First-principles data

formula; space group; case; theory; remark; result; experiment
W₆₈Y₂₀Al₁₂ amorphous alloy; -; -; r2SCAN; "a learned potential made the glass; the alloy has partly unmixed"; "D(EF) 0.72 per eV per atom; unrenormalised electronic heat capacity coefficient 2.0 ×10⁻⁴ k_B/K per atom"; -
Ag₃Ti₂; I4/mmm; -; PBEsol+DMFT; -; electronic specific heat coefficient 27.620 mJ/(mol K²); -
MnMgBiO₆; P1̄; -; r2SCAN; -; "vibrational entropy S_vib at T = 50 K 11.7 J/(mol K); vibrational entropy S_vib at T = 100 K 39.6 J/(mol K); vibrational entropy S_vib at T = 200 K 106.2 J/(mol K); vibrational entropy S_vib at T = 298 K 166.5 J/(mol K); vibrational entropy S_vib at T = 600 K 301.5 J/(mol K); vibrational entropy S_vib at T = 1000 K 411.3 J/(mol K)"; -
SrMnSi; P4/nmm; -; r²SCAN+rVV10; -; "energy above the convex hull 0.0 meV per atom; cohesive energy Ec 3.88 eV atom⁻¹; total DOS at the Fermi energy 0.04 per eV per atom; bare Sommerfeld coefficient 0.27 mJ/(mol K²); ρ_calc 4.08 g/cm3"; -
Pt₃Fe₃Mn₂; R3̄m; in the unit cell of Mn₂Fe₃Co₃; PBEsol+DMFT; -; electronic specific heat coefficient 42.856 mJ/(mol K²); -
Y2CuAu; Fm-3m; -; r2SCAN; -; "energy above the convex hull 32 meV per atom; cohesive energy Ec 4.46 eV atom⁻¹; total DOS at the Fermi energy 0.52 per eV per atom; bare Sommerfeld coefficient 4.92 mJ/(mol K²); ρ_calc 8.27 g/cm3; SOC-corrected formation energy -0.589 eV atom⁻¹"; -
Tc₃MoTi₂; P4/mmm; -; r2SCAN; -; "energy above the convex hull 20 meV per atom; cohesive energy Ec 6.07 eV atom⁻¹; total DOS at the Fermi energy 0.66 per eV per atom; bare Sommerfeld coefficient 9.42 mJ/(mol K²); ρ_calc 9.05 g/cm3"; -
AgMgCaSr; F4̄3m; -; r2SCAN; -; "energy above the convex hull 118 meV per atom; cohesive energy Ec 2.20 eV atom⁻¹; total DOS at the Fermi energy 0.88 per eV per atom; bare Sommerfeld coefficient 8.24 mJ/(mol K²); ρ_calc 3.54 g/cm3"; -
AlRuZrSc; P4mm; -; r2SCAN; -; "energy above the convex hull 28 meV per atom; cohesive energy Ec 5.51 eV atom⁻¹; total DOS at the Fermi energy 0.26 per eV per atom; bare Sommerfeld coefficient 2.44 mJ/(mol K²); ρ_calc 6.08 g/cm3"; -
solid Ni₁₃In₉; -; -; r2SCAN; -; "ΔV/V on formation from the elements -14.57 %; formation energy (E_form) -268.0 kJ/mol; energy above competing phases 118.4 kJ/mol"; -
CoRh₂; -; (0001) film, t_film ≈ 13 Å, surface ∥ parent {111}_cubic, outermost Rh → Ag; PBEsol+DMFT; -; electronic specific heat coefficient 30.42 mJ/(mol K²); -
orthorhombic SiP2; Pnma; -; r²SCAN+rVV10; -; "CV at 50 K 9.0 J/(mol K); CV at 100 K 24.9 J/(mol K); CV at 200 K 48.9 J/(mol K); CV at 298 K 60.3 J/(mol K); CV at 600 K 70.8 J/(mol K); CV at 1000 K 73.2 J/(mol K)"; -
TaZn2; P63/mmc; -; r2SCAN; -; "vibrational entropy S_vib at T = 50 K 7.5 J/(mol K); vibrational entropy S_vib at T = 100 K 31.2 J/(mol K); vibrational entropy S_vib at T = 200 K 71.7 J/(mol K); vibrational entropy S_vib at T = 298 K 99.0 J/(mol K); vibrational entropy S_vib at T = 600 K 149.7 J/(mol K); vibrational entropy S_vib at T = 1000 K 187.5 J/(mol K)"; -
Co₂LuGe₂; I4/mmm; -; PBEsol+DMFT; -; electronic specific heat coefficient 8.555 mJ/(mol K²); -
Ni₂PuSi₂; I4/mmm; -; r2SCAN; -; "energy above the convex hull 0.0 meV per atom; cohesive energy Ec 5.12 eV atom⁻¹; total DOS at the Fermi energy 0.96 per eV per atom; bare Sommerfeld coefficient 11.35 mJ/(mol K²); ρ_calc 9.25 g/cm3; SOC-corrected formation energy -0.743 eV atom⁻¹"; -
NiSr₂O₃F; I4mm; -; r²SCAN+U; -; "energy above the convex hull 36 meV per atom; total DOS at the Fermi energy 0.24 per eV per atom; bare Sommerfeld coefficient 3.92 mJ/(mol K²); ρ_calc 5.39 g/cm3"; -
In₃Fe₂Hf₃; P6̄2m; -; r2SCAN; -; "energy above the convex hull 83 meV per atom; cohesive energy Ec 4.62 eV atom⁻¹; total DOS at the Fermi energy 0.41 per eV per atom; bare Sommerfeld coefficient 7.76 mJ/(mol K²); ρ_calc 10.84 g/cm3; SOC-corrected formation energy -0.177 eV atom⁻¹"; -
Au₄Sr₂Ge₃Sb; P4̄m2; -; r2SCAN; -; "energy above the convex hull 67 meV per atom; cohesive energy Ec 3.66 eV atom⁻¹; total DOS at the Fermi energy 0.36 per eV per atom; bare Sommerfeld coefficient 8.6 mJ/(mol K²); ρ_calc 9.57 g/cm3; SOC-corrected formation energy -0.529 eV atom⁻¹"; -
VHf₃C₂As₂; P3m1; -; r2SCAN; -; "energy above the convex hull 55 meV per atom; cohesive energy Ec 6.54 eV atom⁻¹; total DOS at the Fermi energy 0.39 per eV per atom; bare Sommerfeld coefficient 7.28 mJ/(mol K²); ρ_calc 10.62 g/cm3; SOC-corrected formation energy -0.949 eV atom⁻¹"; -
Hf₄CN₃; Pmmm; -; PBEsol; -; "min. optical phonon freq. at Γ (imag. as negative) 112.0 cm^-1; isotropically averaged linear thermal expansion coefficient (TEC) at 300 K 5.817 ppm/K; mode-averaged Grüneisen parameter at T = 300 K 1.753; heat capacity Cp at 300 K 157.76 J/(mol K); S at 298.15 K 169.76 J/(mol K)"; -
AcSi7P10; P1; -; r2SCAN; -; "energy above the convex hull 20 meV per atom; cohesive energy Ec 4.25 eV atom⁻¹; total DOS at the Fermi energy 0.22 per eV per atom; bare Sommerfeld coefficient 9.2 mJ/(mol K²); ρ_calc 3.39 g/cm3; SOC-corrected formation energy -0.353 eV atom⁻¹"; -
Rb6MgF8; Fm-3m; -; a learned potential, quasi-harmonic to first order, at constant pressure, on a structure that the potential relaxed and DFT didn't; -; MLIP-predicted specific heat at constant pressure at 300 K 358 J/(mol K); -
V₃Te₄; C2/m; -; r2SCAN; -; "energy above the convex hull 0.0 meV per atom; cohesive energy Ec 3.89 eV atom⁻¹; total DOS at the Fermi energy 0.60 per eV per atom; bare Sommerfeld coefficient 9.94 mJ/(mol K²); ρ_calc 6.42 g/cm3; SOC-corrected formation energy -0.588 eV atom⁻¹"; -
RuSrO₃; Imma; -; PBEsol+DMFT; -; electronic specific heat coefficient 38.285 mJ/(mol K²); RuSrO3 (Pnma): Sommerfeld coefficient = 30 mJ/(mol K²) (from 1 to 7 K, by relaxation calorimetry, on a polycrystal)
CsK2Sb; Fm-3m; -; PBEsol; -; "min. optical phonon freq. at Γ (imag. as negative) 50.16 cm^-1; isotropically averaged linear thermal expansion coefficient (TEC) at 300 K 44.87 ppm/K; mode-averaged Grüneisen parameter at T = 300 K 1.823; heat capacity Cp at 300 K 105.76 J/(mol K); S at 298.15 K 214.80 J/(mol K)"; -
Au₃Mg₂Sc₂; R3̄m; -; r2SCAN; -; "energy above the convex hull 94 meV per atom; cohesive energy Ec 3.74 eV atom⁻¹; total DOS at the Fermi energy 0.58 per eV per atom; bare Sommerfeld coefficient 9.66 mJ/(mol K²); ρ_calc 8.46 g/cm3; SOC-corrected formation energy -0.669 eV atom⁻¹"; -
Y3Ru2Ga4; C2/m; -; r2SCAN; -; "energy above the convex hull 21 meV per atom; cohesive energy Ec 4.69 eV atom⁻¹; total DOS at the Fermi energy 0.52 per eV per atom; bare Sommerfeld coefficient 11.07 mJ/(mol K²); ρ_calc 6.89 g/cm3"; -
amorphous 68.4HfO₂·31.6Ta₂O₅; -; -; r²SCAN+rVV10; a learned potential made the glass; "lattice vibrational entropy at 300 K 2.42 k_B per atom; ZPVE 70.0 meV per atom"; -
AuNi₄Yb; F4̄3m; -; r2SCAN; -; "energy above the convex hull 67 meV per atom; cohesive energy Ec 4.26 eV atom⁻¹; total DOS at the Fermi energy 1.56 per eV per atom; bare Sommerfeld coefficient 22.02 mJ/(mol K²); ρ_calc 12.28 g/cm3; SOC-corrected formation energy -0.276 eV atom⁻¹"; -
CuCdLaCa; F4̄3m; -; r2SCAN; -; "min. optical phonon freq. at Γ (imag. as negative) 57.87 cm^-1; isotropically averaged linear thermal expansion coefficient (TEC) at 300 K 17.02 ppm/K; mode-averaged Grüneisen parameter at T = 300 K 1.504; heat capacity Cp at 300 K 101.96 J/(mol K); S at 298.15 K 189.64 J/(mol K)"; -
Zr4Co2Zn5; P2/m; -; r2SCAN; -; "energy above the convex hull 100 meV per atom; cohesive energy Ec 3.84 eV atom⁻¹; total DOS at the Fermi energy 0.62 per eV per atom; bare Sommerfeld coefficient 16.1 mJ/(mol K²); ρ_calc 7.17 g/cm3"; -
Ru₅MgY₂B₂; P4/mbm; -; r2SCAN; -; "energy above the convex hull 94 meV per atom; cohesive energy Ec 5.71 eV atom⁻¹; total DOS at the Fermi energy 0.88 per eV per atom; bare Sommerfeld coefficient 20.9 mJ/(mol K²); ρ_calc 8.36 g/cm3"; -